Calculated properties

1. scheelite-type barium molybdate(VI): DFT (r2SCAN) r2SCAN phonon thermal conductivity in the a direction at 300 K from Boltzmann transport theory 2.75 W/m-K, b-axis lattice thermal conductivity at 300 K from the Boltzmann transport equation with r2SCAN 2.75 W/m-K, r2SCAN BTE lattice thermal conductivity along c at 300 K 2.22 W/m-K, r2SCAN BTE mean free path Λ50 at 50% thermal conductivity accumulation at 300 K 15.5 nm, directionally averaged lattice thermal conductivity κl at 300 K for a monoisotopic composition (Peierls–Boltzmann equation, r2SCAN) 2.59 W/m-K, Γ_4ph/Γ_total of heat-carrying phonons at 300 K (r2SCAN, BTE) 12.7 %
2. Ti₄CrRu₃ (P4/mmm): DFT (r2SCAN) number of 3d electrons per titanium atom in filled states 2.8, DOS-weighted average of E − EF over occupied Ti 3d states -2.24 eV, number of 3d electrons per chromium atom in filled states 5.1, DOS-weighted average of E − EF over occupied Cr 3d states -1.60 eV, number of 4d electrons per ruthenium atom in filled states 7.4, DOS-weighted average of E − EF over occupied Ru 4d states -2.83 eV
3. Sr₂Mg₅Ag₅ (Pmmm): DFT (r2SCAN) (remark: metallic, and in good metals electrons carry most of the heat) B/G ratio 2.16, vl 3.92 km/s, transverse wave speed cT 2.09 km/s, average sound velocity 2.34 km/s, T_Debye 243 K, minimum phonon thermal conductivity 0.55 W/m-K
4. Na₂Ti₃O₇ (disodium trititanate) (P2₁/m): RPBE E_f -2.6 eV/atom [experiment: formation enthalpy = -3482 kJ/mol (298 K, Kubaschewski's thermochemical tables)]
5. LiSrCu₇Mn₃Ge₄Se₁₆ (P1): DFT (r2SCAN) shear elastic modulus 18 GPa, Young's modulus (Y) 49 GPa
6. LaAuO (P4/nmm): DFT (r2SCAN) cell parameter a 4.047 Å, c-axis length 7.552 Å, calculated density 9.450 g/cm³, average nearest-neighbour interatomic distance 2.629 Å
7. AgCrZrS₄ (P2/m): r2SCAN shifted to the HSE06 gap principal refractive index at 589 nm (axis nearly normal to the ab plane) 3.43, refractive index at 589 nm in a direction 4° from the a axis 3.84, refractive index along the b axis at 589 nm 3.86
8. Sc₅Si₂Te (Fmmm), P_Te, substituted fraction x = 1/4: hybrid DFT (HSE06) energy of substitution -0.2 eV
9. Ni₃InSn₂ (P6/mmm), +1.5% equibiaxial strain in (0001): vdW-DF-cx volume 18 Å^3/atom
10. In6S7 (P21/m): r2SCAN + SOC (remark: The undoped crystal's own electrons and holes change the coefficient by 10 μV/K or more up to 10¹⁸ per cm³ at 600 K and up to 10¹⁹ at 900 K, and the second set's often at heavier doping and lower temperature too. Those values, of which some even have their sign reversed, hang on the gap, and on giving electrons and holes the same relaxation time. r2SCAN usually makes a gap too narrow. HSE06 gives these bands a gap of 0.81 eV) electrical conductivity per relaxation time σ/τ of the undoped material at 300 K 0.00014 ×10¹⁸ per Ω m s, electrical conductivity per relaxation time σ/τ of the undoped material at 600 K 0.037 ×10¹⁸ per Ω m s, electrical conductivity per relaxation time σ/τ of the undoped material at 900 K 0.31 ×10¹⁸ per Ω m s
11. P4/mmm FePt(101) on Cmc21 Si2N2O(110): r2SCAN+rVV10 (remark: this method failed a lab check: work of separation) W_sep 2.13 J/m²
12. Al₂PAs (R-3m): optB88-vdW CBM effective mass 0.21 mₑ
13. AuIn₈ (I4/mmm), (100) slab, 14.7 Å thick: HISS (remark: doubtful: it includes the strain energy of another functional's geometry) surface energy γ 0.4 J/m²
14. Ti₃AuAl₂ (P4/mmm): DFT-PBEsol mean density of states in a window of roughly ±0.4 eV centred on EF 0.896 states/eV per atom
15. SnS (tin(II) sulfide) (P2₁2₁2₁): HISS calculated minimum direct band gap 2.179 eV [experiment: SnS (orthorhombic, Pnma): smallest direct gap = 1.3 eV (bulk)]
16. LuScIn (P6₃/mmc): DFT (r2SCAN) CIELAB lightness L* 76, CIELAB a* 1, CIELAB yellow-blue coordinate b* 7, chroma in the CIE L*a*b* colour space 7
17. tetragonal MoO₂(100)/γ-AgI(110) junction: r2SCAN+rVV10 (remark: this method failed a lab check: work of separation) W_sep 0.142 J/m²
18. LaIn₂GaBr₆ (R3): r2SCAN+rVV10 shifted to the HSE06 gap long-wavelength index of refraction 2.09, optical permittivity ε_opt 4.38, n(589 nm) 2.19, long-wavelength birefringence 0.055, refractive-index anisotropy at 589 nm 0.062, V-number 14
19. RuIrS₄ (P2₁/c): DFT (r2SCAN) Ru local moment 0.04 μB, Ir local moment 0.04 μB
20. Pt₇Cu (Fm-3m): the RPA on formation and cohesion (on r2SCAN's orbitals) RPA atomization energy per atom 5.39 eV/atom, ACFDT-RPA formation energy -0.097 eV/atom
21. Mg₆Se₅S (C2/m): DFT (r2SCAN) energy above the ground-state hull 16 meV per atom, cohesive energy per atom 3.65 eV/atom, calculated density 3.96 g/cm³
22. Sc₂Rh₁₂Si₇ (P-3): DFT (r2SCAN) principal component of the electric field gradient at the scandium site -0.62 ×10²¹ V/m², asymmetry parameter of the electric field gradient at Sc 0.00, absolute value of the nuclear quadrupole coupling constant of scandium 3.31 MHz, highest-frequency Sc NQR line 0.710 MHz
23. Zr₃Ta₄ (I4/mmm): DFT (r2SCAN) bare conduction-electron plasma energy Ep 5.12 eV, smallest principal Drude plasma energy ħω_p 3.45 eV, energy of the lowest plasmon mode 19.20 eV, negative of the ratio of the real to the imaginary part of the permittivity at 633 nm 0.55, opaque-surface solar absorptance α_sol 35 %, light transmittance τv of a 10 nm layer 31 %
24. CePaN₂ (R-3m): DFT (r2SCAN) CIELAB lightness L* 61, CIELAB a* 8, CIELAB yellow-blue coordinate b* 7, chroma in the CIE L*a*b* colour space 11